{"compound": "Ca9C2Sb2Te", "space_group": "P-3m1", "method": "r2SCAN meta-GGA", "bulk modulus [GPa]": 41}
{"compound": "Bi2O5B", "space_group": "Cmc21, #36", "method": "r2SCAN meta-GGA", "bulk modulus [GPa]": 84}
{"compound": "Al4PdLa2Ge2", "space_group": "I4/mmm, #139", "method": "r2SCAN meta-GGA", "bulk modulus [GPa]": 83}
{"compound": "Sr2AlGe3", "space_group": "Pnma", "method": "r2SCAN meta-GGA", "bulk modulus [GPa]": 48}
{"compound": "Cs2N3I", "space_group": "P4/mbm, #127", "method": "r2SCAN+rVV10", "bulk modulus [GPa]": 17}
{"compound": "NbGd3O7", "space_group": "P-1, #2", "method": "r2SCAN meta-GGA", "bulk modulus [GPa]": 160}
{"compound": "Au3YLa", "space_group": "Cmcm, #63", "method": "r2SCAN meta-GGA", "bulk modulus [GPa]": 84}
{"compound": "Ga4Au4Sr3", "space_group": "Immm, #71", "method": "r2SCAN meta-GGA", "bulk modulus [GPa]": 63}
{"compound": "C7H12Cl6N6O6", "space_group": "C2", "method": "r2SCAN+rVV10", "bulk modulus [GPa]": 20}
{"compound": "Ta2SbS10", "space_group": "P21212, #18", "method": "r2SCAN+D4", "bulk modulus [GPa]": 12}
{"compound": "Tm2S3", "space_group": "Pnma", "method": "r2SCAN+rVV10", "bulk modulus [GPa]": 93}
{"compound": "SnMg2Na3", "space_group": "I41/amd, #141", "system": "NSP calculation", "method": "r2SCAN meta-GGA", "bulk modulus [GPa]": 25}
{"compound": "SnZr2", "space_group": "Pnma, #62", "method": "r2SCAN meta-GGA", "bulk modulus [GPa]": 111}
{"compound": "CrCa2N3", "space_group": "P-1, #2", "method": "r2SCAN meta-GGA", "bulk modulus [GPa]": 110}
{"compound": "zinc-blende CuCl", "space_group": "F-43m, #216", "method": "r2SCAN meta-GGA", "bulk modulus [GPa]": 57, "expt.": "bulk modulus = 38.1 GPa (powder, high-pressure neutron diffraction)"}
{"compound": "LiGaAs4", "space_group": "P21/c", "method": "r2SCAN+rVV10", "bulk modulus [GPa]": 39}
{"compound": "Sn2La6SbSe3", "space_group": "C2/m, #12", "method": "r2SCAN+rVV10", "bulk modulus [GPa]": 60}
{"compound": "AlGaPt", "space_group": "F-43m, #216", "method": "DFT (PBEsol)", "bulk modulus [GPa]": 139}
{"compound": "IrLa2", "space_group": "P-3m1, #164", "method": "r2SCAN+rVV10", "bulk modulus [GPa]": 27}
{"compound": "Al3Zn4CuY2", "space_group": "P-4m2, #115", "method": "r2SCAN meta-GGA", "bulk modulus [GPa]": 87}
{"compound": "CdNi4Pr", "space_group": "F-43m, #216", "method": "r2SCAN meta-GGA", "bulk modulus [GPa]": 133}
{"compound": "GaZn2Rh4Mg", "space_group": "P4/mmm, #123", "method": "r2SCAN meta-GGA", "bulk modulus [GPa]": 179}
{"compound": "Sc2Te5O13", "space_group": "P-1, #2", "method": "r2SCAN+rVV10", "bulk modulus [GPa]": 55}
{"compound": "AlGa2Ti3", "space_group": "Cmmm, #65", "method": "r2SCAN meta-GGA", "bulk modulus [GPa]": 126}